compound; symmetry; system; theory; V/N [A^3/atom]; observed
Cr₂Pd₅Pt₅; C2/m, #12; -; r2SCAN meta-GGA; 14.8; -
C6H10N4O6; C2/c; -; r²SCAN+rVV10; 9.3; volume = 9.65 Å³/atom (100 K, diffraction)
ordered Ba₀.₅Ca₀.₅IrGe₃; Amm2, #38; at p = 6 GPa; MACE-MPA-0 (machine-learned potential); 19.7; -
C₃₂H₁₆CuF₁₂N₈Sb₂; P-1, #2; -; r²SCAN+rVV10; 10.9; -
Cs2AgBiBr6; Fm-3m; +1% biaxial strain in the (111) plane; TPSS; 38.0; -
D024 Pt₃Ti; -; +2% equibiaxial strain in (0001); DFT (PBEsol); 15.2; unstrained Pt3Ti (P-3m1): volume = 14.61 Å³/atom (diffraction)
MgV3O4; I4/mmm; -; r2SCAN meta-GGA; 9.8; -
TiSe2; P21/c; -; GFN1-xTB (tight binding); 19.6; TiSe2 (P-3m1): volume = 21.80 Å³/atom (diffraction)
BiLa₂O₁₂V₃; C2/c, #15; -; r2SCAN meta-GGA; 13.2; -
C₆H₁₁N₉O₁₀; P2₁, #4; -; r²SCAN+rVV10; 9.3; volume = 9.90 Å³/atom (173 K, diffraction)
Cu3Se2; R32; at 4 GPa; r²SCAN+SOC; 16.0; Cu3Se2 (P-421m) at ambient pressure: volume = 17.54 Å³/atom (diffraction)
AgBaPS₄; I-4, #82; -; r²SCAN+rVV10; 28.1; -
Sr3BiMn2Ti2O12; C2/m; -; r²SCAN+U; 11.7; -
Ca₂NiPd₃Sn₄; P-4m2, #115; -; r2SCAN meta-GGA; 21.8; -
half-Heusler CuMgSb; F-43m, #216; -; r²SCAN+rVV10; 19.5; volume = 19.55 Å³/atom (diffraction)
Ca₃Pd₅Zn₂; P4/mbm, #127; -; r2SCAN meta-GGA; 18.9; -